Calculated properties

With DFT-r2SCAN, we obtain for Li$_2$VRhAs$_2$ (P$\bar{4}$m2) a magnetic moment of 0.0 μB per atom. Calculations on rhombohedral Cl₆K₂RbTb (R3) with DFT-r2SCAN yield an atomic volume of 34 A^3/atom. Calculations on HfIrAl (Pnma) with PBEsol, quasi-harmonic to first order yield a direction-averaged linear CTE at 300 K from PBEsol of 6.6 ppm/°C, a linear thermal expansivity α averaged from 300 K to 1000 K using the PBEsol functional of 7.1 ppm/°C and a GGA-PBEsol mean Grüneisen coefficient at 300 K of 1.49. Calculations on PaRuSn (P$\bar{6}$2m) with DFT-r2SCAN yield a current spin polarisation (positive for majority spin) of 0.0 %, a smallest unscreened plasma frequency for any polarisation direction of 1.49 eV, an ω$_p$ (maximum over directions) of 2.27 eV, a ρλ product of 48.0 10⁻¹⁶ Ω m², a ρλ along the best axis of 31.4 10⁻¹⁶ Ω m² and a ρ × λ (worst-case axis) of 65.3 10⁻¹⁶ Ω m². Calculations on LiCuIn$_2$S$_4$ (I$\bar{4}$) with AMSET (r²SCAN's bands fitted to HSE06's, with spin-orbit coupling) yield a S (AMSET, p = 10¹⁹ cm⁻³, T = 300 K) of 437 μV K⁻¹ and a hole POP scattering rate at 300 K (undoped crystal) of 69.7 per ps. Calculations on Tl$_3$PbBr$_5$ (I4/mcm) with DFT-PBE yield a ρ of 6.09 g/cm^3, an energy relative to competing phases of 77 meV/atom and a cohesion energy of 2.59 eV atom⁻¹. Measurements on Tl3PbBr5 (orthorhombic, P212121) find a density of 6.8 g/cm³. Calculations on rutile ZnF$_2$ (P4$_2$/mnm) with MS2 yield a calculated min. direct gap of 3.633 eV. As measured, it has a band gap of 7.0 eV. With DFT-r2SCAN, we obtain for RhTe (R-3m) an atomic volume of 22 A^3/atom. When RhTe (P63/mmc) is measured, the volume is 19.51 Å³/atom (diffraction). Calculations on NaSbSe$_2$ (C2/c) with DFT-r2SCAN yield an atomic volume of 27 A^3/atom. Calculations on NaIO$_4$ (P2$_1$/c) with DFT-r2SCAN yield a ΔH$_f$ of -0.6 eV atom⁻¹. In the lab, NaIO4 (I41/a) shows a formation enthalpy of -429.28 kJ/mol, or -0.74153 eV/atom (298 K). Calculations on antiperovskite Sc$_3$AlN with DFT-r2SCAN yield a phonon-limited resistivity at 300 K along the most conductive direction (r2SCAN) of 22.65 micro-ohm cm, a resistivity anisotropy ρ$_{max}$/ρ$_{min}$ (r2SCAN) of 1, a phonon-limited resistivity at 77 K from the Ziman formula (r2SCAN) of 1.74 micro-ohm cm, a temperature coefficient of resistivity (TCR) due to electron-phonon scattering at 300 K, calculated with r2SCAN of 0.42 % per K, a Drude relaxation time at 300 K (r2SCAN) of 22.5 fs and an intraband plasma energy at the r2SCAN level of 3.10 eV. With DFT-PBE, we obtain for HfNb$_3$O$_8$ (Immm) (+1.2% biaxial strain in the (010) plane) a calculated band gap of 0.0 eV. With PET-OMAD-S (machine-learned potential), we obtain for ZrCu$_2$Zn (Fm$\bar{3}$m) a lowest zone-centre optic mode frequency (negative when imaginary) of 134.4 1/cm. With DFT-PBEsol, we obtain for GaBP$_2$ (P$\bar{4}$m2) (at 4.5 GPa) a lattice constant a of 3.428 Å, a length of lattice vector c of 5.081 Å, a ρ of 3.963 g/cm^3, a ⟨d$_{NN}$⟩ of 2.078 Å, a shortest B–neighbor distance in the first coordination shell of 2.015 Å and a longest B–neighbour distance in the first coordination sphere of 2.015 Å. Calculations on the (001) surface of BaCaSi2 (Pmmn) with DFT-PBE yield an electron work function of 1.9 eV. With DFT-PBE, we obtain for Rb4PtGe4 (I-4) a ρ of 3.80 g/cm^3, an energy relative to competing phases of 17 meV/atom and a cohesion energy of 2.85 eV atom⁻¹.